PdS6Br2 (space group P-1)
functional: HSE
calculated Eg^dir: 2.05 eV
calculated Eg (with SOC): 2.05 eV

trigonal RbBaMoF6 (space group No. 163)
functional: HSE
calculated Eg^dir: 4.13 eV

monoclinic Mg2MoO5 (space group No. 12)
functional: HSE
calculated Eg^dir: 4.36 eV

tetragonal Cd5OS4 (space group No. 119)
functional: HSE06+D3
calculated Eg^dir: 1.82 eV
calculated Eg (with SOC): 1.80 eV
density: 5.23 g/cc
energy relative to the most stable decomposition products: 47 meV/atom

Sr2VMoO6 (space group Pmmm)
functional: HSE
calculated Eg^dir: 0.66 eV

monoclinic Tl2VBr4Cl2 (space group No. 12)
functional: r2SCAN+U+rVV10
calculated Eg^dir: 0.92 eV
calculated Eg (with SOC): 0.80 eV

orthorhombic Si2O3S (space group No. 63)
functional: r2SCAN+rVV10
calculated Eg^dir: 4.98 eV

Ca2AlTaO6 (space group P21/c)
functional: GW (G0W0 from r2SCAN)
calculated Eg^dir: 6.75 eV
Z(VBM): 0.78
quasiparticle renormalization factor Z at the CBM: 0.82
calculated Eg (with SOC): 6.58 eV
calculated direct gap Eg,dir with spin-orbit coupling included: 6.66 eV

cubic ZrAuAl (space group No. 216)
functional: HSE
calculated Eg^dir: 0.86 eV
calculated Eg (with SOC): 0.74 eV
calculated direct gap Eg,dir with spin-orbit coupling included: 0.74 eV

cubic BAs (space group No. 216)
functional: HSE
calculated Eg^dir: 4.11 eV
calculated Eg (with SOC): 1.76 eV
expt.: smallest direct gap = 4.12 eV (298 K, ellipsometry), band gap = 1.81 eV (cubic)

monoclinic C8H10N4O2 (space group No. 14)
functional: HSE
calculated Eg^dir: 3.56 eV
calculated Eg (with SOC): 3.43 eV

monoclinic CsHgBeF6 (space group No. 5)
functional: HSE
calculated Eg^dir: 2.06 eV
calculated Eg (with SOC): 1.94 eV

RbHg2F5 (space group Cmcm)
functional: HSE
calculated Eg^dir: 3.20 eV
calculated Eg (with SOC): 2.97 eV
calculated direct gap Eg,dir with spin-orbit coupling included: 3.10 eV

monoclinic Sc2(SeO3)(SeO4)(TeO3) (space group No. 14)
functional: HSE
calculated Eg^dir: 5.48 eV

MoS2 (space group P63/mmc)
functional: GW (G0W0 from r2SCAN)
calculated Eg^dir: 2.15 eV
Z(VBM): 0.74
quasiparticle renormalization factor Z at the CBM: 0.74
calculated Eg (with SOC): 1.74 eV
calculated direct gap Eg,dir with spin-orbit coupling included: 2.07 eV

monoclinic Sr2GeSe4 (space group No. 4)
functional: HSE
calculated Eg^dir: 2.60 eV
calculated Eg (with SOC): 2.53 eV
expt.: Sr2GeSe4 (Ama2): band gap = 2.0 eV (optical)

LiMnSBr (space group Pmn21)
functional: r2SCAN+U+rVV10
calculated Eg^dir: 3.41 eV

monoclinic TlAsBr4 (space group No. 15)
functional: HSE
calculated Eg^dir: 2.88 eV
calculated Eg (with SOC): 2.67 eV
calculated direct gap Eg,dir with spin-orbit coupling included: 2.78 eV

Mg3Al2N4 (space group C2/c)
functional: r2SCANh
calculated Eg^dir: 4.21 eV
density: 3.15 g/cc
energy relative to the most stable decomposition products: 96 meV/atom
expt.: Mg3Al2N4 (hexagonal): density = 3.05 g/cm³

rhombohedral ordered PtBr0.5Cl0.5 (space group No. 160)
functional: r2SCAN+rVV10
calculated Eg^dir: 1.28 eV
calculated Eg (with SOC): 1.07 eV

RbTcBr5 (space group C2/c)
functional: r2SCAN+rVV10
calculated Eg^dir: 0.85 eV

MgGaO(BO3) (space group Pnma)
functional: HSE
calculated Eg^dir: 5.32 eV
calculated Eg (with SOC): 5.30 eV
density: 4.26 g/cc
energy relative to the most stable decomposition products: 8 meV/atom

tetragonal Ba2SnTe2F2 (space group No. 115)
functional: r2SCAN+rVV10
calculated Eg^dir: 1.54 eV
calculated Eg (with SOC): 0.98 eV

orthorhombic CoRh2O4 (space group No. 62)
functional: r2SCAN+U
calculated Eg^dir: 0.65 eV

C8H34Al2N6O16P4 (space group P-1)
functional: r2SCAN+rVV10
calculated Eg^dir: 5.94 eV

rhombohedral ordered CdSe0.5S0.5 (space group No. 160)
functional: HSE06+D3
calculated Eg^dir: 1.71 eV
density: 5.35 g/cc
energy relative to the most stable decomposition products: 9 meV/atom

monoclinic CdMoO2(PO4) (space group No. 14)
functional: HSE
calculated Eg^dir: 2.78 eV

monoclinic Rb2Ho2HfS6 (space group No. 12)
functional: HSE
remark: 4f levels left out
calculated Eg^dir: 3.31 eV

tetragonal ordered Cs0.5Na0.5TlBr4 (space group No. 82)
functional: HSE
calculated Eg^dir: 2.63 eV
calculated Eg (with SOC): 2.52 eV
calculated direct gap Eg,dir with spin-orbit coupling included: 2.52 eV

C19H15NOS2 (space group P21)
functional: r2SCAN+rVV10
calculated Eg^dir: 3.29 eV

monoclinic Na2OsO5 (space group No. 9)
functional: HSE
calculated Eg^dir: 2.95 eV
calculated Eg (with SOC): 2.83 eV
calculated direct gap Eg,dir with spin-orbit coupling included: 2.84 eV

monoclinic K2NaScCl6 (space group No. 14)
functional: r2SCAN+rVV10
calculated Eg^dir: 4.61 eV